Calculated properties

As measured, RbCl (Fm-3m) has a linear thermal expansion coefficient of 36 10⁻⁶/K (NaCl type), a Grüneisen parameter of 1.57 (NaCl structure, 298 K, thermodynamic), a heat capacity of 52.38 J/(mol K) (298 K) and a standard entropy of 95.9 J/(mol K) (298.15 K, evaluated compilation).
Task: estimate the DFT (LDA) result for B1 RbCl.
Answer: mean linear thermal expansion coefficient at 300 K 28.05 10⁻⁶/K, mean Grüneisen parameter at 300 K 1.482, heat capacity at constant pressure at 300 K 50.60 J/(mol K) and entropy at 298.15 K 90.26 J/(mol K)

Task: estimate the PET-OMAD-S (machine-learned potential) result for Sc4SN3 in No. 221.
Answer: mean linear thermal expansion coefficient at 300 K 15.03 10⁻⁶/K, mean Grüneisen parameter at 300 K 2.817, heat capacity at constant pressure at 300 K 166.56 J/(mol K) and entropy at 298.15 K 151.60 J/(mol K)

Task: estimate the PET-MAD, harmonic (on a structure that the potential relaxed and DFT didn't) result for Li8OF3 in No. 166.
Answer: ratio of the lowest phonon gap's upper edge to its lower (1 if there is no gap) by a learned potential 1.02, zero-point energy by a learned potential 60.8 meV per atom, vibrational entropy at 298 K by a learned potential 220 J/(mol K) and harmonic heat capacity at 298 K by a learned potential 241 J/(mol K)

When NaBr (Fm-3m) is measured, the linear thermal expansion coefficient is 42 10⁻⁶/K (300 K), the Grüneisen parameter is 1.65 (NaCl structure, from thermal data), the heat capacity is 52.3 J/(mol K) (B1, 298 K) and the standard entropy is 86.82 J/(mol K) (single crystal, 298.15 K, low-temperature calorimetry).
Q: What does DFT-PBEsol give for rock-salt NaBr in No. 225?
A: The mean linear thermal expansion coefficient at 300 K is 39.72 10⁻⁶/K, the mean Grüneisen parameter at 300 K is 1.660, the heat capacity at constant pressure at 300 K is 51.46 J/(mol K) and the entropy at 298.15 K is 86.26 J/(mol K).

Q: What does DFT-PBEsol give for La4AsP3 in No. 221?
A: The mean linear thermal expansion coefficient at 300 K is 9.244 10⁻⁶/K, the mean Grüneisen parameter at 300 K is 1.462, the heat capacity at constant pressure at 300 K is 191.68 J/(mol K) and the entropy at 298.15 K is 276.64 J/(mol K).

Task: estimate the PET-MAD, harmonic (on a structure that the potential relaxed and DFT didn't) result for Ba3Bi2 in No. 164 (element: Ba).
Answer: ratio of the lowest phonon gap's upper edge to its lower (1 if there is no gap) by a learned potential 1, zero-point energy by a learned potential 13.1 meV per atom, vibrational entropy at 298 K by a learned potential 268.5 J/(mol K), harmonic heat capacity at 298 K by a learned potential 123.5 J/(mol K), mean frequency of Ba's vibrations by a learned potential 74 cm⁻¹ and root-mean-square displacement of Ba along one axis at 298 K by a learned potential 0.129 Å

Q: What does DFT-PBEsol give for CdZnTe2 in No. 115?
A: The lowest optical phonon at the zone centre (negative if imaginary) is 43.56 cm⁻¹, the mean linear thermal expansion coefficient at 300 K is 7.097 10⁻⁶/K, the mean Grüneisen parameter at 300 K is 0.745, the heat capacity at constant pressure at 300 K is 97.32 J/(mol K) and the entropy at 298.15 K is 177.60 J/(mol K).

Q: What does PBEsol, quasi-harmonic to first order, at constant pressure, with the electrons' part, if any give for Hf5CuSb3 in P63/mcm?
A: The heat capacity at constant pressure at 300 K by PBEsol is 223.2 J/(mol K).

Task: estimate the PBEsol+DMFT at 600 K with a fixed double counting result for Ni8FeS8 in No. 225 (double counting: fixed, kelvin: 600).
Answer: magnetic ions' share of the states at the poorer edge of the gap by DMFT, taken as 0 if there is no gap or a wide band sets it 0.0 % and electronic heat capacity coefficient by DMFT 61 mJ/(mol K²)

Task: estimate the r²SCAN+rVV10, harmonic, at constant volume result for Na3AgBr4 in No. 221 (element: Ag).
Answer: harmonic heat capacity at 298 K by r2SCAN 194.4 J/(mol K)

As measured, Sb (R-3m) has a linear thermal expansion coefficient of 10.8 10⁻⁶/K (rhombohedral, 273 to 373 K), a Grüneisen parameter of 0.92 (from cV/beta extrapolated to 0 K), a heat capacity of 25.4 J/(mol K) (273 K) and a standard entropy of 45.22 J/(mol K).
Q: What does DFT-PBEsol give for A7 Sb?
A: The mean linear thermal expansion coefficient at 300 K is 10.88 10⁻⁶/K, the mean Grüneisen parameter at 300 K is 1.014, the heat capacity at constant pressure at 300 K is 24.80 J/(mol K) and the entropy at 298.15 K is 46.11 J/(mol K).

Q: What does DFT-PBEsol give for B2 TiTc?
A: The mean linear thermal expansion coefficient at 300 K is 6.797 10⁻⁶/K, the mean Grüneisen parameter at 300 K is 1.671, the heat capacity at constant pressure at 300 K is 47.42 J/(mol K) and the entropy at 298.15 K is 56.10 J/(mol K).

Q: What does PBEsol, harmonic, at constant volume give for CaThTcH6 in No. 216?
A: The harmonic heat capacity at 298 K by PBEsol is 115.2 J/(mol K).

Task: estimate the PBEsol, harmonic result for TaBe2B2 in No. 139.
Answer: ratio of the lowest phonon gap's upper edge to its lower (1 if there is no gap) by PBEsol 2.03, zero-point energy by PBEsol 89.2 meV per atom, vibrational entropy at 298 K by PBEsol 63.5 J/(mol K) and harmonic heat capacity at 298 K by PBEsol 80.0 J/(mol K)

Task: estimate the PBEsol+DMFT at 600 K with a fixed double counting result for AgV3S6 in No. 157 (double counting: fixed, kelvin: 600).
Answer: magnetic ions' share of the states at the poorer edge of the gap by DMFT, taken as 0 if there is no gap or a wide band sets it 0.0 % and electronic heat capacity coefficient by DMFT 50 mJ/(mol K²)

Experimentally, Sm2CuO4 (I4/mmm) has a highest zone-centre phonon of 534 cm⁻¹ (single crystal, 300 K, infrared reflectance).
Q: What does PBEsol, harmonic give for T′-Sm2CuO4 in I4/mmm?
A: The vibrational entropy at 298 K by PBEsol is 165.9 J/(mol K), the lowest phonon among the waves that double the cell (negative if imaginary) by PBEsol is 31 cm⁻¹, the highest phonon at Γ without the LO shift by PBEsol is 532 cm⁻¹, the mean phonon frequency by PBEsol is 288 cm⁻¹, the zero-point energy by PBEsol is 53.5 meV per atom and the ratio of the lowest phonon gap's upper edge to its lower (1 if there is no gap) by PBEsol is 1.

Q: What does a learned potential, harmonic, at constant volume, on a structure that the potential relaxed and DFT didn't give for TiMoSn in No. 62 (element: Sn)?
A: The harmonic heat capacity at 298 K by a learned potential is 69.9 J/(mol K).

Task: estimate the a learned potential, harmonic, at constant volume, on a structure that the potential relaxed and DFT didn't result for RbLa2CuTeSe2S in No. 63 (element: Cu).
Answer: harmonic heat capacity at 298 K by a learned potential 192.8 J/(mol K)

Task: estimate the a learned potential, harmonic, on a structure that the potential relaxed and DFT didn't result for YBC in C2/m.
Answer: ratio of the lowest phonon gap's upper edge to its lower (1 if there is no gap) by a learned potential 1.37, zero-point energy by a learned potential 83.6 meV per atom and vibrational entropy at 298 K by a learned potential 52.2 J/(mol K)

Q: What does PBEsol, harmonic, at constant volume give for CsPaSe3 in No. 194 (element: Cs)?
A: The harmonic heat capacity at 298 K by PBEsol is 121.5 J/(mol K).

When LaPb3 (Pm-3m) at ambient pressure is measured, the linear thermal expansion coefficient is 17.7 10⁻⁶/K (298 K, thermal expansion measured between 77 and 900 K).
Q: What does DFT-PBEsol give for LaPb3 in Pm-3m (at 2 GPa)?
A: The lowest optical phonon at the zone centre (negative if imaginary) is 63.64 cm⁻¹, the mean linear thermal expansion coefficient at 300 K is 15.00 10⁻⁶/K, the mean Grüneisen parameter at 300 K is 1.956, the heat capacity at constant pressure at 300 K is 102.96 J/(mol K) and the entropy at 298.15 K is 209.88 J/(mol K).

Experimentally, CdSe (P63mc) has a linear thermal expansion coefficient of 3.8 10⁻⁶/K (300 K), a heat capacity of 11.8 cal/(mol K) and a standard entropy of 80.3 J/(mol K) (298 K).
Task: estimate the PET-OMAD-S (machine-learned potential) result for zinc-blende CdSe in No. 216.
Answer: mean linear thermal expansion coefficient at 300 K 2.905 10⁻⁶/K, mean Grüneisen parameter at 300 K 0.315, heat capacity at constant pressure at 300 K 48.20 J/(mol K) and entropy at 298.15 K 86.76 J/(mol K)

Experimentally, NaAlSi3O8 (albite, P-1) has a standard entropy of 208.2 J/(mol K) (298 K).
Q: What does a learned potential, harmonic, on a structure that the potential relaxed and DFT didn't give for NaAlSi3O8 in C2 (element: Na)?
A: The ratio of the lowest phonon gap's upper edge to its lower (1 if there is no gap) by a learned potential is 1.17, the zero-point energy by a learned potential is 97.1 meV per atom, the vibrational entropy at 298 K by a learned potential is 203 J/(mol K) and the mean frequency of Na's vibrations by a learned potential is 136 cm⁻¹.

Task: estimate the r²SCAN, harmonic result for RaCO3 in No. 186.
Answer: ratio of the lowest phonon gap's upper edge to its lower (1 if there is no gap) by r2SCAN 1.08, zero-point energy by r2SCAN 92.2 meV per atom, vibrational entropy at 298 K by r2SCAN 119.0 J/(mol K) and harmonic heat capacity at 298 K by r2SCAN 83.0 J/(mol K)